Calculated properties

crystal & symmetry & method & result & lab value \\
\hline
FrBrF4 & Immm & r²SCAN shifted to the HSE06 gap & refractive index at long wavelengths 1.66; electronic permittivity 2.76; refractive index at 589 nm 1.69; birefringence at long wavelengths 0.305; birefringence at 589 nm 0.330; Abbe number 38 & - \\
MnFeCl4 & C2/m & r²SCAN+U+rVV10 shifted to the HSE06 gap & refractive index at long wavelengths 1.86; electronic permittivity 3.44; refractive index at 589 nm 1.89; birefringence at long wavelengths 0.064; birefringence at 589 nm 0.071; Abbe number 35 & - \\
Fr2NaNpCl6 & Fm-3m, No. 225 & r²SCAN+rVV10 shifted to the HSE06 gap & refractive index at long wavelengths 1.68; electronic permittivity 2.82; refractive index at 589 nm 1.70; Abbe number 45; onset of direct absorption at 1 per μm 4.75 eV; calculated onset above band gap 1.00 eV & - \\
CN & Pnnm, No. 58 & r²SCAN shifted to the HSE06 gap & refractive index at long wavelengths 2.16; electronic permittivity 4.68; refractive index at 589 nm 2.19; birefringence at long wavelengths 0.133; birefringence at 589 nm 0.137; Abbe number 60 & CN (Pbca): refractive index 1.462 (film, at 670 nm, 100 K, two-laser interferometry) \\